composition & method & volume of the unit cell \\
\hline
GdBi2IO4 (P4/mmm, Z = 1, diffraction) & experiment & 147.6 Å³, or 18.45 Å³ per atom \\
Tb3Os4Ge13 (Pr3Rh4Sn13 type, Pm-3n, Z = 2) & experiment & 729.5 Å³, or 18.24 Å³ per atom \\
MnO (fcc, Fm-3m, Z = 4, 298 K) & experiment & 88.06 Å³, or 11.01 Å³ per atom \\
Cr3Ru (A15, Pm-3n, 8 atoms per cell, annealed) & experiment & 102.7 Å³, or 12.84 Å³ per atom \\